{"formula": "CuInSe2(110) [I-42d] covered by CuI(110) [F-43m]", "xc": "r²SCAN+rVV10 with dielectric-dependent hybrid r²SCAN band edges", "remark": "not checked against measurements", "valence band step from CuInSe2 to CuI [eV]": -0.17, "conduction band step from CuInSe2 to CuI [eV]": 1.99}
{"formula": "tetragonal V5RuGa2", "sg": "P-4m2", "xc": "r2SCAN", "Im ε_inter at ħω = 3 eV": 20, "Im ε_inter at ħω = 5 eV": 10}
{"formula": "C", "sg": "P6/mmm", "xc": "r²SCAN+rVV10", "reflectance trough wavelength [nm]": 460, "reflectance at the dip minimum [%]": 22}
{"formula": "tetragonal AlN", "sg": "P42/mnm", "case": "Si incorporated on the N sublattice", "xc": "r²SCAN with HSE06 band edges", "remark": "further charges may be stable", "(3+/0) level relative to the valence band maximum [eV]": 2.25, "(3+/0) level's depth below the conduction band minimum [eV]": 2.95, "(0/-) level relative to the valence band maximum [eV]": 3.13, "(0/-) level's depth below the conduction band minimum [eV]": 2.07}
{"formula": "monoclinic ZnAs2", "xc": "r2SCAN", "magnetization M [Bohr magnetons per atom]": 0.00}
{"formula": "MgO(100) [Fm-3m] covered by Bi4Ge3O12(100) [I-43d], coincidence cell 2", "xc": "r²SCAN+rVV10", "work of separation W_sep [J/m2]": 1.06, "smallest cross-interface atomic separation [Å]": 1.84, "potential step due to the interface dipole [eV]": 1.78}
{"formula": "Mg2Ir2Ge", "sg": "Immm", "xc": "r2SCAN", "Ge quadrupolar coupling magnitude [MHz]": 110, "frequency of the uppermost Ge NQR line [MHz]": 18.0}
{"formula": "scheelite-type BaWO4", "sg": "I41/a", "case": "holes", "xc": "r²SCAN with spin–orbit coupling", "remark": "The holes are so heavy that they may hop rather than move in bands, which the calculation assumes", "Seebeck coefficient S at T = 900 K and doping concentration 1e+18 cm⁻³ [μV K⁻¹]": 870, "Seebeck coefficient S at T = 900 K and doping concentration 1e+19 cm⁻³ [μV K⁻¹]": 672, "Seebeck coefficient S at T = 900 K and doping concentration 1e+20 cm⁻³ [μV K⁻¹]": 473, "Seebeck coefficient S at T = 900 K and doping concentration 1e+21 cm⁻³ [μV K⁻¹]": 276}
{"formula": "triclinic ZrTiO4", "sg": "P1", "xc": "r2SCAN", "theoretical bandgap [eV]": 3.19, "experimental value": "ZrTiO4 (alloy, Pbcn): band gap = 3.65 eV (diffuse reflectance at room temperature)"}
{"formula": "orthorhombic RbLaF4", "sg": "Pnma", "xc": "r2SCAN", "C11 [GPa]": 98.1, "C12 [GPa]": 48.0, "C13 [GPa]": 44.8, "C22 [GPa]": 120, "C23 [GPa]": 34.1, "C33 [GPa]": 74.7}
{"formula": "monoclinic Sr8Au2Zn", "sg": "C2/m", "xc": "r2SCAN", "bulk resistivity times mean free path along the axis where the product is largest [×10⁻¹⁶ Ω m²]": 46.8, "spin polarisation of the current [%]": -10}
{"formula": "rhombohedral ZnSiN2", "sg": "R-3m", "case": "under uniaxial strain of +0.5% in the [11-20] direction", "xc": "rMS-RPBEl", "theoretical lowest direct bandgap [eV]": 2.964}
{"formula": "tetragonal Sr2ZrNbO6", "sg": "P4/mmm", "xc": "r2SCAN", "largest on-site spin moment (sphere-integrated) [μB]": 0.27}
{"formula": "orthorhombic PdGaSn", "sg": "Pnma", "xc": "r2SCAN", "V/N [A^3/atom]": 19.8}
{"formula": "ZrWO4", "sg": "P2/c", "case": "(11-1) surface", "xc": "r2SCAN", "remark": "perhaps lowered by a distortion", "surface formation energy [J/m2]": 0.73}
{"formula": "tetragonal CrIrPt2", "sg": "P4/mmm", "xc": "r2SCAN", "reflectance trough wavelength [nm]": 560, "reflectance at the dip minimum [%]": 58}